Simulation summary

As measured, DyAl3(BO3)4 (R32) has a volume of 9.02 Å³/atom (100 K, diffraction). When DyAl3(BO3)4 (R32) is calculated with DFT-r2SCAN, the volume per atom is 9.0 Å3/atom.
We ran DFT-r2SCAN on Pb3Ti2O7 (I4/mmm) and found that its volume per atom is 13.3 Å3/atom.
When CdSnN2 (R-3m) is calculated with DFT (LDA), the volume per atom is 12.5 Å3/atom.
When Cu2Te (Cmcm) (+2% biaxial strain in the (010) plane) is calculated with r2SCAN+D3(BJ), the volume per atom is 19.4 Å3/atom.
When Ti2VNi3 (R-3m) is calculated with DFT-PBEsol, the volume per atom is 12.6 Å3/atom.
We ran MS-B86bl on ilmenite-type ZnTiO3 (R-3) and found that its volume per atom is 10.6 Å3/atom.
We ran DFT-r2SCAN on Sr2Fe2Si2C (C2/m) and found that its volume per atom is 18.8 Å3/atom.
We ran DFT-PBEsol on Hf6ZrTiRh4 (I4mm) and found that its volume per atom is 17.8 Å3/atom.
We ran OFR2 on MgScAu2Si2 (P-6m2) and found that its volume per atom is 17.2 Å3/atom.
When YGa3O6 (P21/c) is calculated with r2SCAN+rVV10, the volume per atom is 10.5 Å3/atom.
When La4Co4Ga (C2/m) is calculated with DFT-r2SCAN, the volume per atom is 22.1 Å3/atom.
We ran DFT-PBEsol on HfTi3C4 (R-3m) and found that its volume per atom is 10.5 Å3/atom.
When MoCrSb4 (Cm) ((001)-plane biaxial strain: +2.4%) is calculated with PET-OMat-S (machine-learned potential), the volume per atom is 21.8 Å3/atom.
We ran r2SCAN+rVV10 on C16H13NO3 (P21) and found that its volume per atom is 9.0 Å3/atom.
We ran DFT-r2SCAN on La2Au2Sn (P4/mbm) and found that its volume per atom is 26.7 Å3/atom.
In the lab, AuCu (P4/mmm) shows a volume of 14.39 Å³/atom (diffraction). When AuCu (I41/amd) is calculated with DFT-PBEsol, the volume per atom is 14.3 Å3/atom.
When TiAgGe2 (P4/nmm) is calculated with DFT-r2SCAN, the volume per atom is 16.6 Å3/atom.
We ran DFT-r2SCAN on Bi2Te3O10 (C2/c) and found that its volume per atom is 16.3 Å3/atom.
When FeIr2 (Cmcm) is calculated with DFT-r2SCAN, the volume per atom is 13.6 Å3/atom.
We ran SevenNet-l3i5 (machine-learned potential) on SmNi2P2 (Fmmm) and found that its volume per atom is 14.6 Å3/atom.
We ran N12 on VFe3 (I4/mmm) (remark: doubtful) and found that its volume per atom is 11.3 Å3/atom.
We ran DFT-HSE06 on NbAu (P4/nmm) and found that its volume per atom is 17.6 Å3/atom.
We ran LAK on LiScSe2 (R-3m) and found that its volume per atom is 21.4 Å3/atom.
We ran DFT-r2SCAN on Tl2CaP2O6 (R-3m) and found that its volume per atom is 15.5 Å3/atom.